RuBaO4 (space group P21/c) / r2SCAN / computed least direct gap: 1.19 eV
Y2ErNa3S6 (space group C2/m) / HSE06 (remark: 4f levels left out) / computed least direct gap: 3.64 eV
Ba2AlNbS6 (space group R-3m) / HSE06 / computed least direct gap: 0.83 eV / computed band gap with spin-orbit coupling: 0.82 eV
Sr2MnTaO6 (space group C2/m) / HSE06 / computed least direct gap: 2.84 eV / computed band gap with spin-orbit coupling: 2.49 eV
Mo3SCl7 (space group Cm) / HSE06 / computed least direct gap: 2.91 eV
Mo2TeSe3 (space group P3m1) / r2SCAN+rVV10 / computed least direct gap: 1.06 eV / computed band gap with spin-orbit coupling: 0.73 eV; vs experimental value: Mo2TeSe3 (alloy, P63/mmc): optical gap 1.42 eV (1 layer, photoluminescence peak)
UOS (space group P4/nmm) / HSE06 / computed least direct gap: 0.89 eV
MoLaN3 (space group R-3) / HSE06 / computed least direct gap: 2.71 eV
SrMgTe2O6 (space group Pnma) / r2SCAN / computed least direct gap: 2.67 eV
Zn2CdMgTe4 (space group I-4) / HSE06 / computed least direct gap: 2.22 eV / computed band gap with spin-orbit coupling: 1.92 eV / density: 5.10 g/cm³ / energy above competing phases: 9 meV/atom
LaBO3 (space group Pnma) / HSE06 / computed least direct gap: 6.70 eV / density: 5.31 g/cm³ / energy above competing phases: -62 meV/atom; vs experimental value: LaBO3 (high-temperature monoclinic, P21/m): density 5.06 g/cm³ (directly measured density)
BiErCl6 (space group C2) / HSE06 (remark: 4f levels left out) / computed least direct gap: 5.09 eV